Computed values

Task: estimate the DFT-HSE06 result for aluminum substituting for tin in Ag2HgSnTe2S2 [C2].
Answer: (-1/0) level relative to the valence band maximum 0.12 eV and (-1/0) level's depth below the conduction band minimum 0.53 eV

Q: What does DFT-r2SCAN give for La6Co13Sb [I4/mcm]?
A: The V_zz at the Sb nucleus is -0.28 ×10²¹ V/m², the asymmetry parameter η of the Sb EFG tensor is 0.00, the absolute value of eQV_zz/h at the antimony nucleus is 3.73 MHz and the Sb NQR frequency ν_NQR (highest line) is 1.12 MHz.

Q: What does r2SCAN+rVV10 give for CuClF10 [P2_1/c]?
A: The V/N is 12.7 A^3/atom.
In the lab, CuClF10 (P21/c) shows a volume of 14.78 Å³/atom (diffraction).

Q: What does DFT-r2SCAN give for RbNaO [P4/nmm]?
A: The one-dimensional rms displacement of Rb atoms at 0 K is 0.054 Å, the one-dimensional rms displacement of Na atoms at 0 K is 0.063 Å and the one-dimensional rms displacement of O atoms at 0 K is 0.069 Å.

Q: What does r2SCAN+U give for InUF6 [Fm-3m]?
A: The stiffness coefficient c11 is 30.7 GPa, the stiffness coefficient c12 is 4.1 GPa and the stiffness coefficient c44 is 0.4 GPa.

Task: estimate the DFT-HSE06 result for Ba2CN2Br2 [C2/m] (-1.5% biaxial strain in the (001) plane).
Answer: calculated bandgap energy 5.05 eV

Q: What does r2SCAN+U give for BaCrF4 [C2/m]?
A: The on-site magnetic moment m_Cr is 3.03 Bohr magnetons.

Task: estimate the DFT-r2SCAN result for MgZn7O8 (10-10) [P3m1] (top layer Zn2O2, then MgZnO2 and, on the other side, top layer Zn2O2, then Zn2O2 and MgZnO2).
Answer: averaged surface energy E_surf 1.13 J/m^2, energy of occupied surface states above the valence band maximum 0.40 eV and mean surface stress (f_xx + f_yy)/2 (tension positive) -1.5 N/m

Q: What does r2SCAN+rVV10 give for Y4Te3S [R-3m]?
A: The ħω_p is 2.69 eV, the square root of the mean-square Fermi velocity is 4.36 ×10⁵ m/s, the ρλ is 32.2 ×10⁻¹⁶ Ω m², the lowest Drude plasma frequency is 2.01 eV, the largest intraband plasma frequency is 2.98 eV and the ρλ product along the best axis is 27.5 ×10⁻¹⁶ Ω m².

Task: estimate the DFT-r2SCAN result for Ti3VFe8 [R3m].
Answer: logarithmic derivative of the magnetic moment with respect to volume 1.23 and bulk modulus (K) 141 GPa

Q: What does Boltzmann equation in r2SCAN give for BeGeB2N4 [I-42m] (temperature: 300)?
A: The average lattice thermal conductivity at 300 K from the Boltzmann transport equation with r2SCAN is 116.04 W/m·K, the lowest directional κ_L at 300 K (r2SCAN) is 112 W/m·K, the lattice thermal conductivity anisotropy ratio κ_max/κ_min at 300 K (BTE, r2SCAN) is 1.10, the mean ratio of phonon line width to phonon frequency at 300 K (DFT-BTE, r2SCAN) is 0.21 % and the relative coherence contribution to the lattice thermal conductivity at 300 K (BTE, r2SCAN) is 0.31 %.

Q: What does DFT-r2SCAN give for Sr3Ni4Ga2 [C2/m] (remark: metallic, and in good metals electrons carry most of the heat)?
A: The ratio of bulk to shear moduli (K/G) is 2.08, the longitudinal sound velocity v_L is 3.79 km/s, the shear-wave speed c_s is 2.05 km/s, the average speed of sound is 2.29 km/s, the θ_Debye is 248 K and the glass limit of κ_lat is 0.58 W/m·K.

Task: estimate the r2SCAN with HSE06 band edges result for an yttrium-site vacancy in M'-type YTaO4 (in the growth that favours it most).
Answer: defect formation energy ΔH_D,q (q = +3, E_F = E_V) 3.44 eV, defect formation energy ΔH_D,q (q = +2, E_F = E_V) 4.03 eV, defect formation energy ΔH_D,q (q = +1, E_F = E_V) 5.07 eV, defect formation energy ΔH_D,q (q = -1, E_F = E_V) 7.56 eV, defect formation energy ΔH_D,q (q = -2, E_F = E_V) 8.91 eV and defect formation energy ΔH_D,q (q = -3, E_F = E_V) 10.56 eV

Q: What does r2SCAN+rVV10 give for the Cu(001)/B-ended TiB2(0001) interface?
A: The work of interfacial separation per unit area is 4.24 J/m^2, the work of adhesion W_ad (at most 2γ_metal) is 4.04 J/m^2, the contact angle is 0 degrees and the interface spacing is 1.74 Å.

Task: estimate the DFT-PBEsol result for AlP3 (11-20) [R-3m] (10.6 Å film) (remark: doubtful: the gap is so narrow that the bands may be crossed or inverted).
Answer: calculated lowest direct bandgap 0.172 eV

Q: What does r2SCAN with HSE06 band edges give for the niobium self-interstitial in CuNbS3 [Pnma] (in the growth that favours it most) (remark: further charges may be stable)?
A: The formation energy ΔE_f with the Fermi level at the center of the bandgap is 1.60 eV.

Task: estimate the r2SCAN + SOC result for Ni6RhPd [P4/mmm].
Answer: magnetic anisotropy constant K 0.46 MJ/m³, magneto-crystalline anisotropy energy E_MCA 0.038 meV per magnetic atom, anisotropy field 1.5 T, magnetic hardness parameter κ 0.97, upper limit of the energy product 122 kJ/m³ and spin-only magnetisation 0.78 T

Q: What does r2SCAN with HSE06's shift give for amorphous Ge21As18Se61 (at.%) (remark: a learned potential made the glass; this method failed a lab check: Tauc gap, between like materials)?
A: The calculated optical gap E_opt from Tauc extrapolation is 1.700 eV.

Q: What does r2SCAN+rVV10 give for InSe [P6_3mc]?
A: The incompressibility is 28 GPa.
Measurements on InSe (3-layer polytype, R3m) find a bulk modulus of 35 GPa (ultrasonic measurement).

Q: What does DFT-r2SCAN give for NaSrPt6B2 [P6/mmm]?
A: The average atomic basin volume of sodium from Bader analysis is 7.8 Å^3, the average atomic basin volume of strontium from Bader analysis is 15.6 Å^3, the average atomic basin volume of platinum from Bader analysis is 19.7 Å^3 and the average atomic basin volume of boron from Bader analysis is 6.0 Å^3.

Q: What does DFT-r2SCAN give for Ca2ScZrAs4 [P2/m]?
A: The imaginary part of the interband dielectric function at 3 eV is 5.2 and the imaginary part of the interband dielectric function at 5 eV is 10.

Task: estimate the r2SCAN+rVV10 result for Rb2CeSc2Se6 [C2/m].
Answer: Se 4p PDOS per atom integrated over occupied states 4.8 and Se 4p-band center vs. VBM (occupied states) -1.55 eV

Task: estimate the r2SCAN+rVV10 result for amorphous Sb40Te28Se32 (at.%) (remark: a learned potential made the glass; this method failed its lab check; its conductivities tend to be low).
Answer: thermal conductivity at 300 K from Allen-Feldman theory 0.167 W/m·K and thermal diffusivity κ/(ρc) at 300 K 0.136 mm²/s

Task: estimate the DFT-r2SCAN result for pyrite-type ZnO2.
Answer: r2SCAN-calculated gap in the absence of spin-orbit effects 2.88 eV
In the lab, ZnO2 (Pa-3) shows a band gap of 4.5 eV (nanostructure, optical measurement).